Computed values

NaCl-type SnSb; PBEsol; transverse speed of sound in a polycrystal 2.006 km/s; elastic Debye temperature 218.9 K [measured: SnSb (rhombohedral, incommensurately modulated superlattice, R-3m): Debye temperature = 208 K (calorimetric, specific heat)]
CrAu2 (space group Pnma); PBEsol (remark: not the ground state); formation energy 0.2 eV per atom
LiPaF6 (space group R-3); r2SCAN; distance to the next conduction band 0.50 eV; hole mass 2.9 m_e; hole density of states mass 8.2 m_e; effective density of valence states at 300 K 5.9e+20 per cm³; distance to the next valence band 0.11 eV
Sc4IrAu3 (space group P4/mmm); r2SCAN; wavelength (dip in reflectance) 510 nm; reflectance (dip in reflectance) 27 %
YNi4B2 (space group P4_2/mnm); r2SCAN; mean Bader basin volume (Y) 12.6 Å³; mean Bader basin volume (Ni) 11.2 Å³; mean Bader basin volume (B) 9.6 Å³
VCoNi2 (space group P4/mmm); r2SCAN; colour CIELAB (L*) 86; colour CIELAB (a*) -1; colour CIELAB (b*) -1; colour CIELAB (C*) 2
α-Y2Si2O7 (space group P-1), +0.5% axial strain in the [001] direction; r2SCAN; volume 12 Å³ per atom [measured: unstrained Y2Si2O7 (P-1): volume = 11.89 Å³/atom (diffraction)]
In0.5Al1.5O3 (space group R-3c), disordered solid solution; r2SCAN; volume 10 Å³ per atom
GaAs(100) contacted by RhSi; r2SCAN; interface energy 1.33 J/m²
YMn2Si2 (space group I4/mmm); r2SCAN; largest spin moment within a sphere 2.37 μB [measured: ordered moment = 2.4 μB (for Mn, 80 K, neutron powder diffraction)]
Ga2SiTe(110) slab (space group I-42d); r²SCAN+rVV10; surface energy 0.8 J/m²
Cu8Si (space group I4/mmm); r2SCAN; electron phonon coupling lambda 0.24; three lowest branches share of lambda 23 %; superconducting temperature 0.00 K; superconducting temperature anisotropic 0.00 K; Sommerfeld coefficient with phonon enhancement 7.4 mJ/(K² mol of formula units); states of both spins at Fermi level 0.28 per eV per atom
Ag2HgSiSeTe3 (space group Cm); LDA; volume 28 Å³ per atom
Na3ThBr7 (space group Cm); r²SCAN+rVV10; distance to the next valence band 0.06 eV
P63/mmc Cd(0001) on Fm-3m MgO(100); r²SCAN+rVV10; shortest distance across 2.75 Å; interface dipole 0.749 eV
C14H10ClNO6 (space group P-1); r²SCAN+rVV10 shifted to the HSE06 gap; onset of direct absorption at 1 per μm 4.18 eV; computed onset above band gap 0.02 eV; onset of direct absorption at 10 per μm 4.23 eV; direct absorption at 589 nm 0.00 per μm; efficiency of an ideal solar cell 0.5 μm thick by direct absorption 0.0 %
SrSb2 (space group P2_1/m), electrons as charge carriers; r²SCAN + SOC (remark: The undoped crystal's own electrons and holes change the coefficient by 10 μV/K or more up to 10¹⁹ per cm³ at 300 K, up to 10²⁰ at 600 K and up to 10²⁰ at 900 K, and the second set's often at heavier doping and lower temperature too. Those values hang on the gap, and on giving electrons and holes the same relaxation time. r2SCAN usually makes a gap too narrow. HSE06 gives these bands a gap of 0.07 eV); Seebeck coefficient at 900 K (doping 1e+18 per cm³) -52 μV/K; Seebeck coefficient at 900 K (doping 1e+19 per cm³) -59 μV/K; Seebeck coefficient at 900 K (doping 1e+20 per cm³) -121 μV/K; Seebeck coefficient at 900 K (doping 1e+21 per cm³) -138 μV/K
Pd3Nb2O8 (space group P-1), lattice parameters set to Cu3Nb2O8 values; SevenNet-l3i5 (machine-learned potential); lowest optical phonon at the zone centre (negative if imaginary) 89.78 cm⁻¹
BaH2Te2O8 (space group P2_1/c); r²SCAN shifted to the HSE06 gap; refractive index at long wavelengths 1.79; electronic permittivity 3.20; refractive index at 589 nm 1.81; birefringence at long wavelengths 0.072; birefringence at 589 nm 0.077; Abbe number 42
CuAlCl4 (space group P-42c), interstitial H, in the growth that favours it most; r²SCAN with HSE06 band edges; formation energy with Fermi level at valence band top (charge +1) 0.87 eV; formation energy with Fermi level at valence band top (charge 0) 2.07 eV; formation energy with Fermi level at valence band top (charge -1) 4.28 eV
Zr3NiIrCuAl3 (space group P-6); r2SCAN (remark: metallic, and in good metals electrons carry most of the heat); electronic thermal conductivity by Wiedemann Franz at 300 K 15 W/(m K); bulk over shear modulus 2.05; longitudinal sound speed 5.76 km/s; transverse sound speed 3.13 km/s; mean sound speed 3.49 km/s; Debye temperature 408 K; minimum lattice thermal conductivity 1.0 W/(m K)
W7Ir (space group Pm-3); HSE06 (remark: doubtful); density of states within about 0.2 eV of the Fermi level 0.713 states/eV per atom
alpha-BaZn2As2 (space group Pnma), Zn vacancy, site 4c at 0.1 0.25 0.05; HSE06; transition level above valence band (0/-1) 0.00 eV; transition level below conduction band (0/-1) 0.78 eV; transition level above valence band (-1/-2) 0.04 eV; transition level below conduction band (-1/-2) 0.74 eV
Ba2MgPd (space group R3m); r²SCAN+rVV10; shear modulus 4.5 GPa; Young's modulus 12.4 GPa; Poisson ratio 0.37; density 4.19 g/cm³; hydrostatic bulk modulus 15.5 GPa; universal anisotropy index 2.3
Cu2Pd3O8 (space group Pmn2_1); r²SCAN+U; computed least direct gap 0.66 eV
LaPtGa2, (001)-cut slab, slab thickness of about 9 Å, indexed in the ordered cell, Ga atoms nearest the surface replaced with Al; r2SCAN; density of states within about 0.2 eV of the Fermi level 0.871 states/eV per atom
Pb4Bi2Te2Se5 (space group R-3m); r²SCAN+rVV10; formation energy -0.5 eV per atom
YAu6In (space group Pmm2); r2SCAN; electrons per atom (filled shells, In 5p) 2.5; band centre from the Fermi level (filled shells, In 5p) -4.15 eV
K2PbO2 (space group P-1); r2SCAN; density 4.68 g/cm³; energy above competing phases -9 meV/atom; cohesive energy 3.45 eV/atom
hexagonal CdS; B3LYP; computed band gap 2.5 eV [measured: band gap = 2.4 eV (295 K)]
La3Co4Sn4 (space group C2/m); r2SCAN; volume 24 Å³ per atom
YbFe2Ge2 (space group I4/mmm), FM; HSE06; density of states within about 0.4 eV of the Fermi level 0.440 states/eV per atom; spin polarisation near the Fermi level -34.03 %; largest spin moment on one atom 3.273 μB